We ran DFT-HSE06 on a C–Zr defect pair (C_O–Zr_Al) in α-Al₂O₃ (remark: C_O–Zr_Al(-2) is lower with its parts further apart; C_O–Zr_Al(-2) has rearranged away from the named sites; the host may rearrange around C_O–Zr_Al(-2)) and found that its total magnetization for charge state q = -2 is 1 Bohr magnetons.
When tantalum platinum carbide (Ta₄PtC₂) (space group No. 63) is calculated with DFT-r2SCAN, the E_f is -0.68 eV per atom.
We ran DFT-HSE06 on Sb on Al's site in Al2BiSb (space group I-42d) and found that its double donor level (2+/+) above Ev is 0.46 eV, its double donor level (2+/+) below Ec is 0.80 eV, its donor level (+/0) above Ev is 0.78 eV and its donor level (+/0) below Ec is 0.48 eV.
When intermetallic La₃Rh₂CuIn₃ (space group No. 189) is calculated with DFT-r2SCAN, the 11 component of the elastic stiffness tensor in Voigt notation is 108 GPa, the 12 component of the elastic stiffness tensor in Voigt notation is 54.1 GPa, the 13 component of the elastic stiffness tensor in Voigt notation is 76.8 GPa, the 33 component of the elastic stiffness tensor in Voigt notation is 115 GPa and the 44 component of the elastic stiffness tensor in Voigt notation is 41.1 GPa.
When I4₁/amd Sn(100)/P3̄m1 Ta₂C(011̄1) is calculated with r2SCAN+rVV10, the work of separation is 2.39 J m⁻², the shortest nearest-neighbour distance across the interface is 2.43 Å and the work function difference (film minus the substrate) is -0.495 eV.
We ran r2SCAN+rVV10 on the (010) surface plane of gallium selenide (GaSe₂) (space group No. 2) and found that its surface ionization potential (IP) is 4.92 eV.
When the (20-1) surface of C12H8FeN10 (space group C2/m) (ending in H over H (out of NH), C, C (out of CH), H, half a plane of C, C, H (out of CH), N, N, N (out of NH), 2 C, 2 N and Fe, from the bulk band edges) is calculated with DFT-HSE06, the surface EA is 1.07 eV.
We ran DFT (LDA) on intermetallic ZrIrPdAl (space group No. 216) (remark: doubtful: it includes the strain energy of another functional's geometry) and found that its E_f is -0.84 eV per atom.
We ran DFT-HSE06 on a P monovacancy (V_P) in MgHgSi₂P₄ (space group No. 82) (remark: further charges may be stable) and found that its transition level (3+/+) above Ev is 0.39 eV, its transition level (3+/+) below Ec is 1.80 eV, its donor level (+/0) above Ev is 0.96 eV, its donor level (+/0) below Ec is 1.24 eV, its acceptor level (0/−) above Ev is 0.97 eV and its acceptor level (0/−) below Ec is 1.23 eV.
When Ba₆Bi₂PSe (space group No. 14) is calculated with r2SCAN+rVV10, the mean atomic volume is 43.1 Å³/atom.
We ran r2SCAN+rVV10 on 1L-CF/1L-HfSSe and found that its interface binding energy is 13.2 meV/Å^2, its interface spacing is 3.10 Å and its interface dipole is -0.0621 eV.
When Ba2TlNbO6 (space group R-3) is calculated with DFT-PBEsol (remark: doubtful), the hole effective mass (harmonic mean over directions) is 0.775 m₀.
When potassium cerium silver selenide (KCeAgSe₃) (space group No. 11) is calculated with r2SCAN+rVV10, the Bader volume averaged over K sites is 21.7 Å^3, the Bader volume averaged over Ag sites is 20.1 Å^3, the Bader volume averaged over Ce sites is 19.4 Å^3 and the Bader volume averaged over Se sites is 36.0 Å^3.
When wollastonite (CaSiO3) (space group P-1) is calculated with DFT-r2SCAN, the frequency ω of the strongest infrared-active mode is 954 cm-1, the infrared intensity IIR of the strongest IR-active phonon is 365 km/mol, the total infrared absorption intensity is 3427 km/mol and the highest LO frequency of the IR-active modes is 1135 cm-1.
When the (102) surface of Y3MgAgAu2Ga2 (space group Amm2) (ending in MgAg over Y) is calculated with DFT-r2SCAN, the workfunction is 3.75 eV.
We ran DFT-r2SCAN on Np2Se (space group P-3m1) and found that its absolute value of the spin moment μS at the Np site (SOC included) is 0.93 Bohr magnetons.
We ran r2SCAN+U on a disordered solid solution of LaNi₀.₂₅Fe₀.₇₅O₃ (space group No. 167) (remark: One of its two starts of the spins gave no result, and may have been far lower, so its energies are only upper limits) and found that its mean absolute spin magnetic moment within Fe atomic spheres is 3.90 Bohr magnetons, its mean absolute spin magnetic moment within Ni atomic spheres is 1.53 Bohr magnetons and its mean absolute spin magnetic moment within O atomic spheres is 0.14 Bohr magnetons.
We ran DFT-r2SCAN on Sc₆Si₂PSe₃ (space group No. 12) and found that its volume-normalised absorption cross-section of a small spherical particle in water over 400–700 nm is 17 μm²/μm³ and its volume-normalised absorption cross-section of a small spherical particle in water over 700–1350 nm is 5.8 μm²/μm³.
When R-3m KNdTe2(10-14) on P42/mnm SnO2(100) is calculated with r2SCAN+rVV10 with HSE06 band edges (remark: 4f levels left out), the VBO (film relative to the substrate) is 3.22 eV and the CBO (film relative to the substrate) is 1.95 eV.
When cesium protactinium iodide (CsPaI₆) (space group No. 166) is calculated with r2SCAN+rVV10, the E_f is -1.26 eV per atom.
When an O monovacancy (V_O) in lithiowodginite (LiTa₃O₈) (Wyckoff position 8f (0.15, 0.05, 0.06)) is calculated with DD-RSH-CAM (remark: further charges may be stable), the double donor level (2+/+) above Ev is 4.72 eV, the double donor level (2+/+) below Ec is 1.49 eV, the donor level (+/0) above Ev is 4.80 eV and the donor level (+/0) below Ec is 1.41 eV.
We ran DFT-r2SCAN on lanthanum cobalt silicide (La₂Co₅Si₄) (space group No. 69) and found that its d ln M/d ln V is 1.58 and its modulus of hydrostatic compression is 124 GPa.
We ran r2SCAN, with a whole hole on BeWO3 (space group P21/c) (element: O, hole: whole) and found that its position of the first maximum in the first derivative of the full-core-hole O K-edge XAS spectrum is 531.0 eV, its full-core-hole first-peak position in O 1s XAS is 535.1 eV, its X-ray absorption cross section at the first maximum of the oxygen K edge in the full-core-hole approximation is 0.693 Mb and its position of the most intense feature in the oxygen K-edge spectrum calculated with a full 1s hole is 539.6 eV.
We ran DFT-r2SCAN on calcium rhodium nitride (Ca₃RhN₃) (space group No. 63) and found that its imaginary part of the interband dielectric function at 3 eV is 6.3 and its imaginary part of the interband dielectric function at 5 eV is 4.7.
We ran r2SCAN, against HSE06's band edges on an Ag interstitial defect (Agᵢ) in Bi₄Si₃O₁₂ (space group No. 220) and found that its donor CTL below the CB minimum is 1.52 eV, its acceptor transition level relative to the valence band maximum is 3.81 eV and its deepest defect level measured from the nearest band edge is 1.52 eV.
We ran r2SCAN+rVV10 on Fm3̄m Rh(110)/P3̄m1 Cs₂PtC₂(101̄0) and found that its shortest nearest-neighbour distance across the interface is 3.11 Å and its interface dipole is 2.87 eV.
When intermetallic Pd₄AuSn(100) surface (space group No. 12) (8.4 Å thick film) is calculated with DFT-HSE06 (remark: doubtful: it includes the strain energy of another functional's geometry), the surface energy γ is 1.30 J m⁻².
We ran r2SCAN+U on vanadium oxide (VO₂) (space group No. 87) and found that its density of states effective mass for electrons is 4.5 m₀, its electron effective density of states (Nc) at 300 K is 2.4e+20 cm⁻³, its E(next same-spin CB) − E(lowest CB) is 0.06 eV, its separation between Ec↑ and Ec↓ is 0.82 eV, its effective hole mass is 1.9 m₀ and its m*_DOS,h is 1.9 m₀.
We ran rVV10 on C₆H₉FO₄ (space group No. 19) (pressurized to 6 GPa) and found that its mean atomic volume is 7.1 Å³/atom. Experiment gives C6H9FO4 (P212121) at ambient pressure a volume of 8.98 Å³/atom (150 K, diffraction).
When Mn substituting for Ru in TaRuPd2 (space group P4/mmm) (1 in 8) is calculated with DFT-PBEsol, the substitution energy E_sub is 0.26 eV.
When ErMoO₄Br (space group No. 2) is calculated with DFT-r2SCAN, the Fröhlich α (electrons) is 4.25, the electron polaron binding energy Ep is 192 meV, the electron polaron mass is 5.1 m₀ and the average energy of the polar longitudinal-optic modes is 42 meV.
When intermetallic YScIr₂ (space group No. 123) is calculated with DFT-r2SCAN, the Y-4d N(EF) per eV per Y atom is 0.14, the Sc-3d N(EF) per eV per Sc atom is 0.13 and the Ir-5d N(EF) per eV per Ir atom is 0.31.